Simulation summary

Sc-Pt-Au compound Sc2PtAu (P4/mmm) by r2SCAN => density of states at the Fermi energy 0.59 per eV per atom
tantalum telluride (Ta2Te) (P4/nmm) by r2SCAN+rVV10 => mean vibrational wavenumber of the Ta sublattice 129 cm^-1, mean vibrational wavenumber of the Te sublattice 119 cm^-1
Li2MnCrP2O8 (P2_1/m) by r2SCAN+U => hull distance 23 meV per atom, density ρ 3.44 g/cm³
Al2GeTe (I-42d) by r2SCAN+rVV10 => valence-band separation E_v1 − E_v2 0.00 eV
CrAl18Y9Ca3SiO48 (P1) by r2SCAN+U with independent particles and r2SCAN+U's gap, at long wavelengths => long-wavelength birefringence in the independent-particle approximation 0.032, index of refraction n(λ → ∞) at the independent-particle level 1.99
Hg-Sn-Bi compound HgSnBi2 (R-3m) by r2SCAN+rVV10 => absorption cross section per particle volume (C_abs/V) for a small sphere immersed in water, 400 to 700 nm 5.6 μm²/μm³, absorption cross section per particle volume (C_abs/V) for a small sphere immersed in water, 700 to 1350 nm 1.3 μm²/μm³
scandium indium nitride (ScIn5N6) (P3m1) by PBEsol => lowest optical phonon frequency at Γ (imaginary shown as negative) 47.56 cm^-1, directionally averaged lattice thermal conductivity κ_L at 300 K 59.29 W/(m K), κ_L perpendicular to c at 300 K 71.83 W/(m K), isotopically pure lattice thermal conductivity κ_pure at 300 K, averaged over x, y and z 59.71 W/(m K)
Co-Ni-Al compound CoNi2Al (R-3m), same cell size and shape as CoNi2Cu by PBEsol => magnetic moment per atom 0.5 μ_B/atom
zirconium tin sulfide (ZrSn2S6) (P-31m) by HSE06+D3 => calculated minimum vertical band gap 1.727 eV
gallium carbide (Ga4C3) (R-3m), +0.8% equibiaxial strain in (0001) by PBEsol => strain energy 1.947 meV per atom, direction-averaged in-plane stress σ_ip (positive for tension) 3.134 GPa
Ag2TeO4 (Pbam) by r2SCAN => bulk elastic modulus 101 GPa
barium holmium oxide (Ba3Ho4O9) (R32) by r2SCAN => Pugh's ductility index (B/G) 2.14, longitudinal wave speed c_L 4.98 km/s, shear sound velocity 2.67 km/s, mean sound velocity v_m 2.98 km/s, Debye characteristic temperature 347 K, minimum phonon thermal conductivity 0.88 W/(m K)
beta-cristobalite SiO2 (I-42d) by HSE06 => calculated band gap 7.6 eV; vs lab value: SiO2 (amorphous, fused silica): band gap 9.0 eV (298 K)
zirconium tungsten molybdenum sulfide (ZrWMoS6) (Cm), freestanding sheet, layer count 2 by rMS-RPBEl => surface ionization energy 6.0 eV
GaIn7P5As3 (P3m1) by PBEsol => cell volume per atom 26 Å3/atom
cobalt sulfide (Co2S3) (R-3c) by r2SCAN => hull distance 23 meV per atom, atomisation energy per atom 4.16 eV/atom, density ρ 5.10 g/cm³; vs lab value: Co2S3 (phase not stated): density 4.8 g/cm³
Mg-Ta-Rh compound MgTaRh2 (Fm-3m) by r2SCAN => density of electronic states g(E) within roughly 0.2 eV on either side of the Fermi level 0.717 states/eV per atom, mean Fermi velocity ⟨v_F⟩ 3.351 10⁵ m/s
zinc manganese oxide (ZnMn2O4) (I4_1/amd) by r2SCAN+U => cell volume per atom 11 Å3/atom; vs lab value: volume 10.80 Å³/atom (diffraction)
Sr-Zn compound Sr2Zn3 (Cmcm) by r2SCAN => Sr 4d projected DOS at the Fermi level (states/eV per Sr atom) 1.05, Zn 3d projected DOS at the Fermi level (states/eV per Zn atom) 0.006
FeTiTe (F-43m) by r2SCAN + SOC (remark: The undoped crystal's own electrons and holes change the coefficient by 10 μV/K or more up to 10¹⁸ per cm³ at 900 K, and the second set's often at heavier doping and lower temperature too. Those values hang on the gap, and on giving electrons and holes the same relaxation time. r2SCAN usually makes a gap too narrow) => thermopower S (undoped, T = 900 K) -5 μV K⁻¹
ordered Hg0.5Zn0.5O (R-3m), -1.6% equibiaxial strain in (10-10) by PBEsol (remark: doubtful: a label or description may not fit the structure that was computed) => calculated minimum vertical band gap 0.881 eV
V-Rh compound V3Rh7 (C2/m) by r2SCAN => shortest V–Rh distance 2.57 Å
BaPtSn3 (I4mm) by optPBE-vdW => calculated band gap 0.0 eV
Ti-Ta-Pd compound TiTa2Pd (P4mm) by r2SCAN => shortest Ti–Ta distance 2.78 Å, shortest Ti–Pd distance 2.79 Å, Ta–Ta nearest-neighbor distance 2.80 Å